First-principles data

Q: What does r2SCAN give for Pb₁₅CuZr₁₆O₄₈ (space group No. 1)?
A: The bulk modulus is 111 GPa.

Q: What does r²SCAN+rVV10 give for Ca₂Ru₂O₇ (space group No. 227)?
A: The bulk modulus is 172 GPa.

Q: What does r2SCAN give for Fe₇Pt₆ (space group No. 166)?
A: The bulk modulus is 211 GPa.

Task: estimate the r2SCAN result for Ba8Al10O5(BO3)12 (space group P-1).
Answer: bulk modulus 74 GPa

Q: What does r²SCAN+U give for MnAlF₅ (space group No. 63)?
A: The bulk modulus is 96 GPa.

Task: estimate the rev-vdW-DF2 result for TePCl (space group P3m1) (on the lattice of TeAsCl).
Answer: bulk modulus 19 GPa

Q: What does r2SCAN give for LaMgNi₂P₂ (space group No. 164)?
A: The bulk modulus is 114 GPa.

Task: estimate the EAM (force field) result for TaW₃ (space group No. 71).
Answer: bulk modulus 274 GPa

Task: estimate the r2SCAN result for Ca2Cu3AuAl4 (space group P-4m2).
Answer: bulk modulus 80 GPa

Task: estimate the r2SCAN result for La₂Pd₂Pb (space group No. 127).
Answer: bulk modulus 76 GPa

Q: What does r2SCAN give for ErFe₆Sn₄Ge₂ (space group No. 191)?
A: The bulk modulus is 108 GPa.

Q: What does r2SCAN give for ScPd₄Ga (space group No. 12)?
A: The bulk modulus is 151 GPa.

Task: estimate the r2SCAN result for Pd₅Sn₇ (space group No. 107).
Answer: bulk modulus 98 GPa

Q: What does r2SCAN give for YScN2 (space group R-3m)?
A: The bulk modulus is 187 GPa.

Q: What does r²SCAN+rVV10 give for rock-salt PbSe (space group Fm-3m)?
A: The bulk modulus is 54 GPa.
As measured, it has a bulk modulus of 47.9 GPa (rock salt, 298 K, high-pressure neutron powder diffraction).

Task: estimate the rVV10 result for TeAsCl (space group No. 186).
Answer: bulk modulus 34 GPa